We ran DFT-PBEsol on ThBeB$_3$ in P4/mbm, no. 127 and found that its cell volume per atom is 11.7 Å3/atom.
We ran PET-OMat-S (machine-learned potential) on CuBi$_2$CrO$_6$ in C2/m, no. 12 (remark: doubtful: it relaxed to a cell whose proportions differ from the given one's by over 8%; without LO-TO splitting) and found that its top zone-centre optical mode is 603 cm-1.
We ran DD-RSH-CAM on Ce at a substitutional site (CeC) in carbon in Fd$\bar{3}$m, no. 227 and found that its double donor level (2+/+) above E$_v$ is 0.87 eV, its double donor level (2+/+) below E$_c$ is 4.71 eV, its donor level (+/0) above E$_v$ is 1.53 eV, its donor level (+/0) below E$_c$ is 4.05 eV, its acceptor level (0/-) above E$_v$ is 4.93 eV and its acceptor level (0/-) below E$_c$ is 0.64 eV.
When a-Te-P-Se (13 at.% P and 11 at.% Se, balance Te) is calculated with r2SCAN+rVV10 (remark: a learned potential made the glass; this method failed its lab check; its conductivities tend to be low), the κ$_{AF}$ at 300 K is 0.138 W/(m·K) and the thermal diffusivity α at 300 K is 0.117 mm²/s.
When Pt at the Au position (PtAu) in Au$_2$ZnAt$_4$ in P$\bar{4}$2m, no. 111 (site fraction 1/8) is calculated with hybrid DFT (HSE06), the calculated max. energy gap near E$_F$ is 0.405 eV and the calculated electronic gap between occupied and empty levels is 0.000 eV.
We ran r2SCAN+rVV10 on K2MgSnTe4 in I-42m (at 300 K) and found that its phonon frequency at 50% of cumulative κ$_{lat}$ (grain size 100 nm) is 37 cm-1 and its phonon frequency at 90% of cumulative κ$_{lat}$ (grain size 100 nm) is 92 cm-1.
When KBeGaCl$_4$ in P2$_1$/m, no. 11 is calculated with r2SCAN+rVV10, the average partial charge on potassium by Bader partitioning is 0.86 e, the average partial charge on beryllium by Bader partitioning is 1.72 e, the average partial charge on gallium by Bader partitioning is 0.77 e and the average partial charge on chlorine by Bader partitioning is -0.84 e.
We ran DFT (r2SCAN) on Sr$_2$AmSbO$_6$ in P2$_1$/c, no. 14 and found that its formation energy relative to the convex hull is 0.0 meV per atom, its E$_{coh}$ is 5.28 eV per atom, its density ρ is 7.19 g/cc and its DFT+SOC formation energy is -2.742 eV per atom.
When Sn$_7$Pb$_7$Si$_2$ in P3m1, no. 156 is calculated with DFT (r2SCAN), the ΔE$_f$ is 0.21 eV per atom.
We ran r2SCAN+rVV10 on Sr$_2$MnSb$_2$ in Pnma, no. 62 and found that its average partial charge on strontium by Bader partitioning is 1.41 e, its average partial charge on manganese by Bader partitioning is 0.56 e and its average partial charge on antimony by Bader partitioning is -1.69 e.
When MgZr4N5 in Immm (+3% biaxial strain in the (001) plane, other dimensions held) is calculated with hybrid DFT (HSE06), the calculated energy band gap is 0.00 eV.
When Fe$_2$TcBr$_8$ in C2/m, no. 12 is calculated with r2SCAN+U+rVV10, the Neel temperature is 55 K, the mean-field ordering temperature is 131 K, the Weiss temperature is -45 K, the magnon bandwidth is 33 meV, the spin-wave velocity v$_{sw}$ (maximum) is 5.3 km/s and the slowest magnon speed is 1.8 km/s.
When hafnium orthosilicate in I4$_1$/amd, no. 141 is calculated with DFT-PBEsol, the lowest ω$_{opt}$(Γ) (< 0 if imaginary) is 135.6 cm-1, the average κ$_L$ at 300 K is 19.81 W/(m·K), the phonon thermal conductivity κ$_{ph}$ in the plane normal to c at 300 K is 19.33 W/(m·K), the κ$_L$ along the c axis at 300 K is 20.76 W/(m·K) and the κ$_l$,avg (300 K, no isotope scattering) is 19.93 W/(m·K). As measured, HfSiO4 (I41/amd) has a thermal conductivity of 13.3 W/(m K) (polycrystal, 97.6% dense, 303 K, laser flash and hot disk) and a thermal conductivity of 11 W/(m K) (polycrystal, 295 K).
When BaSm$_2$NiO$_5$ in Immm, no. 71 is calculated with r2SCAN+U, the bulk modulus K is 138 GPa.
When Cu$_2$TeBr$_8$ in C2/m, no. 12 is calculated with r2SCAN+rVV10, the formation energy relative to the convex hull is 127 meV per atom, the E$_{coh}$ is 2.34 eV per atom, the density ρ is 4.33 g/cc and the DFT+SOC formation energy is -0.280 eV per atom.
We ran DFT (r2SCAN) on Ba$_2$Cu(PO$_4$)$_2$(2 0 $\bar{1}$) surface in C2/m, no. 12 (top layer Ba, then O) and found that its displacement of surface barium atoms away from the middle of the slab is -0.29 Å.
We ran DFT (r2SCAN) on Pd$_2$Pt in I4/mmm, no. 139 and found that its ΔE$_f$ is -0.02 eV per atom.
When SrGdBi in I4/mmm, no. 139 is calculated with r2SCAN+rVV10, the net magnetic moment μ is 2.75 Bohr magnetons per atom.
When a Te antisite on the In site (TeIn) in In$_2$Te$_2$Se in Cc, no. 9 (Wyckoff site 4a, x = 0.05, y = 0.26, z = 0.51) is calculated with r2SCAN+rVV10 with HSE06 band edges, the unpaired electron count at charge +2 is 1, the unpaired electron count at charge +1 is 0.00, the unpaired electron count at charge 0 is 1, the unpaired electron count at charge -1 is 0.00, the unpaired electron count at charge -2 is 1 and the unpaired electron count at charge -3 is 0.00.
When Sr$_7$TiN$_6$ in Pbcn, no. 60 is calculated with DFT (r2SCAN), the average Bader volume of Sr is 19.0 Å³, the average Bader volume of Ti is 8.7 Å³ and the average Bader volume of N is 20.9 Å³.
When NiBi$_3$ in Pnma, no. 62 is calculated with r2SCAN+rVV10, the ΔE$_f$ is 0.01 eV per atom. Experiment gives NiBi3 (Pnma) a formation enthalpy of -8.001 kJ/mol (298.15 K, solution calorimetry in liquid Bi).
We ran hybrid DFT (HSE06) on LaLuGa$_2$O$_6$ in R32, no. 155 (remark: doubtful) and found that its hole eff. mass (directional harmonic avg.) is 1.613 m0.
We ran hybrid DFT (HSE06) on AgThNTe in P4/nmm and found that its calculated energy band gap is 2.00 eV.
When As$_2$Te$_5$ in Fdd2, no. 43 is calculated with hybrid DFT (HSE06), the calculated direct gap E$_g$^dir is 1.52 eV.
When tetragonal Mn$_2$Si$_2$Y in I4/mmm is calculated with mBEEF (remark: doubtful), the cell volume per atom is 15.6 Å3/atom.
When NbV$_{14}$W in Cmmm, no. 65 is calculated with DFT (r2SCAN), the N(E$_F$) is 1.14 per eV per atom.
When Pb$_4$MgTiNb$_2$O$_{12}$ in Pmm2, no. 25 is calculated with DFT (r2SCAN), the electron density-of-states effective mass is 1.4 m0, the 300 K effective density of conduction-band states N$_C$ is 4.4e+19 cm^-3, the energy difference between the first and second conduction bands is 0.12 eV, the effective mass of a hole (m*$_h$) is 0.60 m0, the density of states effective mass of holes is 0.65 m0 and the valence-band effective DOS at 300 K is 1.3e+19 cm^-3.
We ran DFT (r2SCAN) on SrRhPdSb$_2$ in P4/nmm, no. 129 and found that its ΔE$_f$ is -0.82 eV per atom.
When VNi$_6$Zn$_5$ in Cmmm, no. 65 is calculated with DFT (r2SCAN), the density ρ is 8.68 g/cc.
We ran DFT-PBEsol on Pb$_2$ZnSnS$_4$ in Pmm2, no. 25 (constrained to the Pb$_2$CdSnS$_4$ lattice) and found that its calculated energy band gap is 0.00 eV.
We ran DFT (r2SCAN) on silver orthoarsenate in C2/c, no. 15 and found that its maximum polar LO phonon wavenumber is 810 cm-1.
When CrIrTe in Cmcm, no. 63 is calculated with MS-PBEl, the calculated energy band gap is 0.00 eV.